Computed values

PBE run on rock-salt BaS [Fm-3m] finished: cell volume per atom = 33 Å³ per atom [measured: volume = 32.58 Å³/atom (diffraction)]
r2SCAN+U run on AlCr2VO6 [R3] finished: cell volume per atom = 10 Å³ per atom
r2SCAN with HSE06 band edges run on monoclinic hafnium oxide [P21/c], Hf self-interstitial, at the defect's most favorable μ limit (remark: further charges may be stable) finished: formation energy at the VBM for charge state +4 = -10.32 eV, formation energy at the VBM for charge state +3 = -7.16 eV, formation energy at the VBM for charge state +2 = -3.31 eV, formation energy at the VBM for charge state 0 = 5.59 eV
r2SCAN+rVV10 run on TlAg2TcCl8 [P-1] finished: electron band mass = 3.20 m_e
r2SCAN+rVV10 with HSE06 band edges run on Ba2TeSe2 [I4/mmm], Se vacancy (remark: further charges may be stable) finished: zero-phonon line for electron capture in charge state +2 = 1.77 eV, relaxation energy for electron capture in charge state +2 = 0.97 eV, mean phonon energy ħω for electron capture at q = +2 = 18 meV, lower bound on the Huang–Rhys factor S for electron capture in charge state +2 = 53.9, classical NMP barrier (e⁻ capture, initial charge state +2) = 0.17 eV, emission peak energy for radiative electron capture in charge state +2 = 0.80 eV
r2SCAN+U run on Sr3V(BO3)3 [R-3] finished: energy above the ground-state hull = 0.0 meV/atom, theoretical density = 4.32 g cm⁻³
r2SCAN run on Ga3BP4 [Cm] finished: Vickers hardness HV from an empirical formula = 10.29 GPa, polycrystalline longitudinal sound velocity = 6.900 km/s, polycrystalline shear wave velocity = 4.137 km/s, Debye characteristic temperature from elastic data = 520.6 K
r2SCAN + spin-orbit coupling run on CoNiRh2 [I-4m2] finished: spin magnetisation = 1.13 T
r2SCAN run on LaScZn2Ga2 [P-3m1] finished: L* (CIELAB colour) = 77, a* (CIELAB colour) = -2, colour coordinate b* = 5, CIELAB chroma C* = 6
r2SCAN run on Ru3RhAl4 [I4/mmm] finished: reflectivity at 450 nm = 39 %, reflectivity at 550 nm = 32 %, reflectivity at 633 nm = 33 %, reflectivity at 650 nm = 37 %
EAM (force field) run on Ti2WAl2 [C2/m], at 5 GPa (remark: doubtful: it relaxed to a cell whose proportions differ from the given one's by over 8%) finished: cell volume per atom = 17 Å³ per atom
r2SCAN + spin-orbit coupling run on NiRh9Ir2 [P4/mmm] finished: Ni orbital moment for magnetization along the a axis = 0.043 μ_B, Ir orbital moment for magnetization along the a axis = 0.024 μ_B
r2SCAN run on Dy3NiGaSe7 [P63] finished: rigidity modulus = 31.2 GPa, modulus of elasticity = 79.2 GPa, ν = 0.27, theoretical density = 6.98 g cm⁻³, bulk modulus (K) = 57.6 GPa, universal anisotropy index A^U = 0.02
r2SCAN run on ScVSn [P4/nmm] finished: scandium electric field gradient (Vzz) = -1.15 ×10²¹ V/m², asymmetry parameter of the electric field gradient at Sc = 0.00, absolute value of the nuclear quadrupole coupling constant of scandium = 6.13 MHz, highest Sc NQR frequency = 1.31 MHz, vanadium electric field gradient (Vzz) = -1.03 ×10²¹ V/m², asymmetry parameter of the electric field gradient at V = 0.00
r2SCAN run on LaCo2GeN (112) [Cmcm] finished: E_vac − EF = 3.3 eV
r2SCAN run on Rh3PtSn4 [Pm] finished: interband ε2 at 0.5 eV = 15, interband ε2 at 0.75 eV = 16, interband ε2 at 1 eV = 33, interband ε2 at 1.25 eV = 31, interband ε2 at 1.5 eV = 20, interband ε2 at 2 eV = 18
r2SCAN+U run on Cd(VO)2(PO4)2 [P21/c] finished: energy above the ground-state hull = 0.0 meV/atom, theoretical density = 4.08 g cm⁻³
r2SCAN and HSE06 run on Gd2W2O9 [P-1] finished: highest LO frequency of the IR-active modes = 938 cm^-1
r2SCAN run on potassium dititanate [C2/m] finished: absolute value of the nuclear quadrupole coupling constant of titanium = 10.7 MHz, highest Ti NQR frequency = 2.30 MHz
r2SCAN run on glassy silicon aluminum oxynitride (Al/(Si+Al) = 0.45, N/(N+O) = 0.42) (remark: a learned potential made the glass) finished: static relative permittivity εr = 7.117
r2SCAN run on gallium antimonate [P21/c], at a temperature of 300 K finished: heat-carrier mean free path (median) = 46 nm, median group speed of heat-conducting phonon modes = 3.8 km/s, median relaxation time τ of the heat carriers = 11 ps
r2SCAN run on monoclinic zirconia, ε_[010] = -1.2%, uniaxial finished: elastic strain energy = 1.167 meV/atom, stress along the uniaxial loading direction (positive for tension) = -2.490 GPa
PBEsol run on Cd2PbGeP4 [I-4] finished: incompressibility = 66 GPa
HSE06 run on SrTaSbO6 [P-31c] finished: calculated min. direct gap = 4.96 eV, bandgap calculated with spin–orbit coupling (SOC) = 4.85 eV, calculated minimum direct band gap with spin-orbit coupling = 4.92 eV